First-principles data

Calculations on Pt2Al3 [No. 164] with DFT (PBEsol) yield a lowest optical phonon at the zone centre (negative if imaginary) of 111.3 cm⁻¹, a mean linear thermal expansion coefficient at 300 K of 9.042 10⁻⁶/K, a mean Grüneisen parameter at 300 K of 1.902, a heat capacity at constant pressure at 300 K of 115.25 J/(mol K) and an entropy at 298.15 K of 148.35 J/(mol K).
With r²SCAN, harmonic, at constant volume, we obtain for ThB2C2 [P4/mbm] a harmonic heat capacity at 298 K by r2SCAN of 74.0 J/(mol K).
With PET-OMAD-S (machine-learned potential), we obtain for B2 ScIr [No. 221] a mean linear thermal expansion coefficient at 300 K of 8.538 10⁻⁶/K, a mean Grüneisen parameter at 300 K of 1.770, a heat capacity at constant pressure at 300 K of 47.10 J/(mol K) and an entropy at 298.15 K of 63.68 J/(mol K).
With r²SCAN, harmonic, at constant volume, we obtain for SrPtSi [No. 198] a harmonic heat capacity at 298 K by r2SCAN of 69.3 J/(mol K).
With r²SCAN, harmonic, at constant volume, we obtain for BaLa2O4 [No. 194] a harmonic heat capacity at 298 K by r2SCAN of 154.0 J/(mol K).
Calculations on LiAgF3 [No. 29] with PET-OMat, harmonic, on a structure that the potential relaxed and DFT didn't yield a ratio of the lowest phonon gap's upper edge to its lower (1 if there is no gap) by a learned potential of 1, a zero-point energy by a learned potential of 43.6 meV per atom and a vibrational entropy at 298 K by a learned potential of 140.5 J/(mol K).
Calculations on Li7Np2N6 [No. 65] with PET-OMat, harmonic (on a structure that the potential relaxed and DFT didn't) yield a ratio of the lowest phonon gap's upper edge to its lower (1 if there is no gap) by a learned potential of 1.02, a zero-point energy by a learned potential of 60.3 meV per atom, a vibrational entropy at 298 K by a learned potential of 292 J/(mol K) and a harmonic heat capacity at 298 K by a learned potential of 300 J/(mol K).
Calculations on BiGaO3 [No. 8] with PBEsol, harmonic yield a ratio of the lowest phonon gap's upper edge to its lower (1 if there is no gap) by PBEsol of 1, a zero-point energy by PBEsol of 57.1 meV per atom and a vibrational entropy at 298 K by PBEsol of 122.0 J/(mol K).
Calculations on (H3O)Cl3 [No. 8] with PET-MAD, harmonic (on a structure that the potential relaxed and DFT didn't) yield a ratio of the lowest phonon gap's upper edge to its lower (1 if there is no gap) by a learned potential of 1.08, a zero-point energy by a learned potential of 145.8 meV per atom, a vibrational entropy at 298 K by a learned potential of 171.5 J/(mol K) and a harmonic heat capacity at 298 K by a learned potential of 110.6 J/(mol K).
Calculations on NaSmO2 [No. 66] with r²SCAN, harmonic, at constant volume yield a harmonic heat capacity at 298 K by r2SCAN of 85.6 J/(mol K).
With a learned potential, harmonic, on a structure that the potential relaxed and DFT didn't, we obtain for TiFe6Si [P4/mmm] a ratio of the lowest phonon gap's upper edge to its lower (1 if there is no gap) by a learned potential of 1, a zero-point energy by a learned potential of 42.3 meV per atom and a vibrational entropy at 298 K by a learned potential of 201.6 J/(mol K).
With r²SCAN, quasi-harmonic to first order, at constant pressure, with the electrons' part, if any, we obtain for monoclinic nickel diphosphide (NiP2) a heat capacity at constant pressure at 300 K by r2SCAN of 62.1 J/(mol K). Measurements on NiP2 (cubic pyrite type, Pa-3) find a heat capacity of 66.96 J/(mol K) (ceramic, 303.64 K, calorimetry with 4He cooling).